Calculated properties

| Crystal | Space group | Case | Method | Remark | Result | observed |
|---|---|---|---|---|---|---|
| Pd5Ag2Te | I4mm | +2.4% [001] uniaxial strain | DFT-LDA | - | DOS within ~0.2 eV of EF 0.518 states/eV per atom | - |
| Sc2AsTe | R3m | - | r2SCAN meta-GGA | - | unit cell dimension a 3.931 Å; unit-cell edge length c 20.62 Å; volumetric mass density 5.278 g/cm³; mean nearest-neighbor separation 2.769 Å | - |
| CuWO3F2 | P21/m | (010) surface, ending in half a plane of Cu over OF, from the bulk band edges | r2SCAN meta-GGA | - | conduction band minimum below the vacuum level 6.52 eV | - |
| Mg8InGa2 | C2/m | - | r2SCAN meta-GGA | - | energy width ΔE of the hyperbolic window 0.00 eV; mean imaginary part of the interband dielectric function from 800 to 2500 nm 50 | - |
| Y3ZrIr4 | P4/mmm | - | r2SCAN meta-GGA | - | unscreened plasma frequency 4.17 eV; r.m.s. Fermi speed 5.61 ×10⁵ m/s; bulk resistivity × electron mean free path 17.4 ×10⁻¹⁶ Ω m²; lowest plasma frequency ωp 3.07 eV; largest intraband plasma frequency 5.77 eV; resistivity–mean free path product along the best axis 10.1 ×10⁻¹⁶ Ω m² | - |
| Y3VO7 | C2221 | - | r2SCAN meta-GGA | - | energy above the hull (EAH) 71 meV atom⁻¹; cohesive energy per atom 6.84 eV/atom; volumetric mass density 5.12 g/cm³ | - |
| zinc-blende gallium arsenide | F-43m | hydrogen interstitial adjacent to nitrogen substituting for arsenic (H_i–N_As) | r2SCAN meta-GGA | - | (+/0) donor level above the valence band 0.73 eV | - |
| Ca2ZrSe4 | Pbam | - | r²SCAN+rVV10 | - | ∂Eg/∂p -48.2 meV/GPa; calculated bandgap volume deformation potential αV 2.61 eV; calculated volume deformation potential of the minimum direct band gap 2.61 eV; bulk modulus −V(∂P/∂V) 54.3 GPa | - |
| Bi2Te2Se | Immm | - | r²SCAN+SOC | - | formation enthalpy -0.15 eV/atom | Bi2Te2Se (R-3m): formation enthalpy -112 kJ/mol |
| ordered Mo0.75W0.25O3 | Cm | +3% (001) biaxial strain, out-of-plane dimension fixed | GW (G0W0 from HSE06) | - | calculated direct band gap 4.075 eV | - |
| BaLaFeSnO6 | Pc | - | r²SCAN+rVV10 | not the ground state | maximum spin magnetic moment on a single atom 4.039 Bohr magnetons | - |
| Ba4ZrS6 | R-3c | - | r2SCAN meta-GGA | - | volumetric mass density 4.35 g/cm³; ΔE vs. competing phases -21 meV atom⁻¹; cohesive energy per atom 5.19 eV/atom | - |
| TiVO4 | C2221 | - | r²SCAN+U | - | average electron effective mass 0.65 m_e | - |
| V4Co2N | Fd-3m | - | r2SCAN meta-GGA | - | electronic DOS at the Fermi energy 0.70 per eV per atom | - |
| Cs2KSn2F7 | C2/m | - | r2SCAN meta-GGA | - | conduction-band effective mass at 5° from the c axis 0.56 m_e; electron m* (∥ b) 0.75 m_e; me* at 5° from the (100) plane normal 0.78 m_e | - |
| orthorhombic bismuth(III) sulfide | - | +0.75% equibiaxial strain in (100) | HSE06+D3(BJ) | - | calculated direct band gap 1.921 eV; E_strain 0.852 meV atom⁻¹; half-trace of the in-plane stress tensor (compression negative) 0.734 GPa | Bi2S3 (Pnma): smallest direct gap 1.7 eV (electrodeposited film) |
| KMn2O(HPO4)(PO4) | P21/m | - | r²SCAN+U | - | C11 160 GPa; C12 41.8 GPa; C13 46.3 GPa; C22 149 GPa; C23 50.3 GPa; C33 167 GPa | - |
| Pd2SnBi | Pmmn | - | r2SCAN meta-GGA | - | volume per atom 21.3 Å³ per atom | - |
| Rb2KUBr8 | P2/m | - | r²SCAN+U | - | conduction-band effective mass along the bc-plane normal 18 m_e; effective mass of electrons along the crystallographic c axis 48 m_e | - |
| rock-salt strontium sulfide | - | phosphorus substituting for sulfur (P_S) | r²SCAN+rVV10 with HSE06 band edges | - | unpaired-spin count for q = +3 0.00; unpaired-spin count for q = +1 2; unpaired-spin count for q = 0 1; unpaired-spin count for q = -1 0.00 | - |
| Hg3Cd3In | I4mm | - | r2SCAN meta-GGA | - | calculated band-gap energy 0.00 eV | - |
| RbRuHCl6 | P-1 | - | r²SCAN+rVV10 | - | electron effective mass along an axis tilted 8 degrees from [10−1] 4.1 m_e; electron effective mass m* along a direction tilted 10° from the reciprocal axis b* 14 m_e; electron effective mass along an axis tilted 6 degrees from [101] 49 m_e | - |
| Tl2Mn2ZrS4 | C2/m | - | r2SCAN meta-GGA | - | magnetization M 0.00 Bohr magnetons per atom | - |
| LaYCu2In6 | Amm2 | - | BEEF-vdW | - | calculated band-gap energy 0.00 eV | - |
| RbNaFe2Br8 | C2/m | - | r²SCAN+U+rVV10 | - | occupation n_4p per Rb atom 6.0; rubidium 4p band centre (filled states only, valence band top at zero) -9.36 eV; occupation n_3d per Fe atom 5.9; iron 3d band centre (filled states only, valence band top at zero) -5.43 eV; occupation n_4p per Br atom 5.5; bromine 4p band centre (filled states only, valence band top at zero) -1.34 eV | - |
| La4Ni2Zn3 | P2/m | - | r2SCAN meta-GGA | - | Vzz(Ni) 6.22 ×10²¹ V/m²; ηQ(Ni) 0.58; absolute value of the nuclear quadrupole coupling constant of nickel 24.3 MHz; frequency of the uppermost Ni NQR line 12.8 MHz | - |
| Ag2CoGeSe4 | Pmn21 | - | HISS | not the ground state | volume per atom 24.8 Å³ per atom | - |
| Mo2Fe3B2 | Cmmm | - | r2SCAN meta-GGA | - | Re(ε) at 633 nm 2.8; imaginary dielectric function ε2(633 nm) 26 | - |
| Ta5Nb4Fe | P4/mmm | - | r2SCAN meta-GGA | - | bulk modulus K 187 GPa | - |
| Sr2SbCl | R-3m | - | DFT (PBEsol) | - | min. optical phonon freq. at Γ (imag. as negative) 71.34 cm⁻¹ | - |
| Ce2OSBr2 | Pmc21 | - | r²SCAN+rVV10 | One compound that might be among its lowest competing phases, Ce10OS14 (from the Materials Project, space group I4_1/acd, with 100 atoms in its primitive cell), went uncalculated, so the energy above the hull may be too low | energy above the hull (EAH) 80 meV atom⁻¹ | - |
| beta-bismuth trifluoride | - | - | r2SCAN meta-GGA | - | C11 137 GPa; C12 79.3 GPa; C13 48.0 GPa; C22 195 GPa; C23 54.6 GPa; C33 42.5 GPa | - |